Q: What does EAM (force field) give for Ni$_7$Ta (C2/m) (remark: without LO-TO splitting)?
A: The highest-frequency Γ mode without LO–TO splitting is 305 cm-1.

Task: estimate the r2SCAN result for Y$_4$Ba$_3$O$_9$ (R32) (remark: without LO-TO splitting).
Answer: highest-frequency Γ mode without LO–TO splitting 663 cm-1

Q: What does PET-OMat-S (machine-learned potential) give for Pt$_9$NiMn$_2$ (P$\bar{3}$m1) (+2.4% biaxial strain in the (0001) plane, other dimensions held) (remark: without LO-TO splitting)?
A: The highest-frequency Γ mode without LO–TO splitting is 188 cm-1.

Q: What does PBEsol give for Sr$_3$CaS$_4$ (P4/mmm) (remark: without LO-TO splitting)?
A: The highest-frequency Γ mode without LO–TO splitting is 278 cm-1.

Q: What does r2SCAN+rVV10 give for BiGa$_3$Se$_4$Te$_2$ (Cm) (on the lattice of BiSb3Se4Te2) (remark: without LO-TO splitting)?
A: The highest-frequency Γ mode without LO–TO splitting is 253 cm-1.

Task: estimate the r2SCAN result for TiGaCsO$_4$ (Cm) (remark: without LO-TO splitting).
Answer: highest-frequency Γ mode without LO–TO splitting 936 cm-1

Q: What does PBEsol give for Zn$_6$Cu$_4$PtPd (I4/mmm) (remark: without LO-TO splitting)?
A: The highest-frequency Γ mode without LO–TO splitting is 227 cm-1.

Experiment gives LaPO4 (P21/c) a highest zone-centre phonon of 1092 cm⁻¹ (powder, 295 K, infrared absorption).
Q: What does r2SCAN give for monazite LaPO$_4$ (remark: without LO-TO splitting)?
A: The highest-frequency Γ mode without LO–TO splitting is 1085 cm-1.

Experiment gives unstrained Bi2Se3 (R-3m) a highest zone-centre phonon of 173 cm⁻¹ (Raman).
Q: What does PBEsol give for Bi$_2$Se$_3$ (P2$_1$/m) (-4.5% biaxial strain in the (100) plane) (remark: without LO-TO splitting)?
A: The highest-frequency Γ mode without LO–TO splitting is 183 cm-1.

Q: What does SevenNet-0 (machine-learned potential) give for Ag$_2$CuMg$_4$ (R$\bar{3}$m) (remark: without LO-TO splitting)?
A: The highest-frequency Γ mode without LO–TO splitting is 224 cm-1.

Q: What does r2SCAN give for TaIrSr$_2$O$_6$ (C2/m) (remark: without LO-TO splitting)?
A: The highest-frequency Γ mode without LO–TO splitting is 843 cm-1.

Task: estimate the rVV10 result for TiSn$_2$S$_2$Se$_4$ (P$\bar{3}$m1) (+1.5% biaxial strain in the (0001) plane) (remark: without LO-TO splitting).
Answer: highest-frequency Γ mode without LO–TO splitting 257 cm-1

Q: What does r2SCAN give for SrYbSi4N7 (P63mc) (remark: without LO-TO splitting)?
A: The highest-frequency Γ mode without LO–TO splitting is 1058 cm-1.

Q: What does MACE-MPA-0 (machine-learned potential) give for PtCoY$_2$B (P4/mmm) (-1.5% biaxial strain in the (110) plane) (remark: without LO-TO splitting)?
A: The highest-frequency Γ mode without LO–TO splitting is 760 cm-1.

Q: What does PBEsol give for InAgGe$_2$O$_6$ (R3) (remark: without LO-TO splitting)?
A: The highest-frequency Γ mode without LO–TO splitting is 682 cm-1.

Q: What does MACE-MPA-0 (machine-learned potential) give for CuNiRhTi (Pmmm) (on the lattice of HfRhNiCu) (remark: without LO-TO splitting)?
A: The highest-frequency Γ mode without LO–TO splitting is 221 cm-1.

Experiment gives Ga2S3 (Cc) a highest zone-centre phonon of 411 cm⁻¹ (powder, infrared spectroscopy).
Q: What does r2SCAN+rVV10 give for Ga2S3 (I41md) (remark: without LO-TO splitting)?
A: The highest-frequency Γ mode without LO–TO splitting is 411 cm-1.

Task: estimate the MACE-MPA-0 (machine-learned potential) result for Bi$_4$AuPd$_2$ (R$\bar{3}$m) (remark: without LO-TO splitting).
Answer: highest-frequency Γ mode without LO–TO splitting 126 cm-1

As measured, TaYO4 (C2/c) has a highest zone-centre phonon of 825 cm⁻¹ (powder, Raman at room temperature).
Q: What does PBEsol give for TaYO$_4$ (Cmc2$_1$) (remark: without LO-TO splitting)?
A: The highest-frequency Γ mode without LO–TO splitting is 887 cm-1.

Q: What does r2SCAN give for InPO$_4$ (I4$_1$/amd) (remark: without LO-TO splitting)?
A: The highest-frequency Γ mode without LO–TO splitting is 1055 cm-1.

Task: estimate the r2SCAN result for SnRhSm (P$\bar{6}$2m) (remark: without LO-TO splitting).
Answer: highest-frequency Γ mode without LO–TO splitting 182 cm-1

Q: What does PET-OMat-S+D3(BJ) (machine-learned potential) give for C$_{20}$H$_{18}$F$_2$N$_2$O$_4$ (P$\bar{1}$) (at 1 GPa) (remark: doubtful; without LO-TO splitting)?
A: The highest-frequency Γ mode without LO–TO splitting is 3174 cm-1.

Task: estimate the r2SCAN+rVV10 result for AsSe$_2$ (C2/m) (remark: has imaginary modes; without LO-TO splitting).
Answer: highest-frequency Γ mode without LO–TO splitting 279 cm-1

Task: estimate the r2SCAN result for AlInO$_2$ (R$\bar{3}$m) (remark: without LO-TO splitting).
Answer: highest-frequency Γ mode without LO–TO splitting 685 cm-1

Q: What does HSE06+D3 give for PdSe$_2$Br$_6$ (P$\bar{1}$) (at 4 GPa) (remark: without LO-TO splitting)?
A: The highest-frequency Γ mode without LO–TO splitting is 305 cm-1.

Q: What does r2SCAN give for Fe2CoPb (F-43m) (remark: without LO-TO splitting)?
A: The highest-frequency Γ mode without LO–TO splitting is 216 cm-1.

Q: What does PBEsol give for Sn$_4$AuAg (P4/mmm) (remark: without LO-TO splitting)?
A: The highest-frequency Γ mode without LO–TO splitting is 139 cm-1.

Q: What does r2SCAN+U+rVV10 give for C$_4$H$_8$MnN$_2$O$_6$ (C2/c) (remark: without LO-TO splitting)?
A: The highest-frequency Γ mode without LO–TO splitting is 3342 cm-1.

Task: estimate the EAM (force field) result for Pd$_3$W (I4/mmm) (-1% uniaxial strain along [110]) (remark: without LO-TO splitting).
Answer: highest-frequency Γ mode without LO–TO splitting 194 cm-1

Q: What does r2SCAN give for ZrTiZn (I4mm) (remark: without LO-TO splitting)?
A: The highest-frequency Γ mode without LO–TO splitting is 247 cm-1.

Task: estimate the MACE-MPA-0 (machine-learned potential) result for Zn$_3$Au$_4$Mn (I4/mmm) (remark: without LO-TO splitting).
Answer: highest-frequency Γ mode without LO–TO splitting 169 cm-1

Task: estimate the r2SCAN+rVV10 result for Au$_3$F$_8$ (P2$_1$/c) (remark: without LO-TO splitting).
Answer: highest-frequency Γ mode without LO–TO splitting 618 cm-1